Calculated properties

r2SCAN+rVV10 predicts that triclinic C$_{28}$H$_{22}$N$_{2}$Nd$_{2}$O$_{18}$ in P-1 has an electron effective mass m$_{e}$* at 28° to [1−10] of 8.9 m0, an electron effective mass m$_{e}$* at 15° to [11−1] of 15 m0 and an electron effective mass m$_{e}$* at 20° to [111] of 35 m0.
r2SCAN+rVV10 gives silver(111) on top of magnesium tetraboride (100) (remark: this method failed a lab check: work of separation) a work of separation of 1.38 J m⁻².
Stillinger-Weber (force field) gives monoclinic Si in C2/m ((010) plane strained biaxially by +1.2%) a mean atomic volume of 21.4 Å³ per atom. When unstrained Si (Fd-3m) is measured, the volume is 20.02 Å³/atom (298 K, diffraction).
Meep, on PBEsol predicts that orthorhombic BaZn$_{2}$Sb$_{2}$ in Pnma (gap: HSE06, wavelength: 365, period: 100, width: 30, height: 150) has a wire-grid polarizer extinction ratio at 365 nm of 35.9 dB and an optical transmission through the wire-grid polarizer (WGP) at 365 nm of 66 %.
r2SCAN+rVV10 predicts that ZrIr$_{3}$(111) on top of platinum tetrafluoride (100) (remark: this method failed a lab check: work of separation) has a work of separation of 2.14 J m⁻².
r²SCAN gives monoclinic LaAcCuS$_{4}$ in P2$_{1}$/m a CIELAB lightness of 54, a b* (CIELAB color) of -2 and a chroma (C*$_{ab}$) of 3.
r2SCAN+rVV10 predicts that triclinic HgAl$_{2}$Te$_{3}$Se in P1 has a shortest Al–Se bond length of 2.40 angstrom, a shortest Al–Te bond length of 2.63 angstrom and a shortest Hg–Se bond length of 2.76 angstrom.
r2SCAN with spin–orbit coupling gives Mn7ZnN2 in P4/mmm a Zn orbital moment for magnetization along the c axis of -0.002 Bohr magnetons, a N orbital moment for magnetization along the c axis of -0.002 Bohr magnetons, an orbital moment μ$_{L}$ of Zn for spins parallel to the a axis of -0.003 Bohr magnetons and an orbital moment μ$_{L}$ of N for spins parallel to the a axis of -0.001 Bohr magnetons.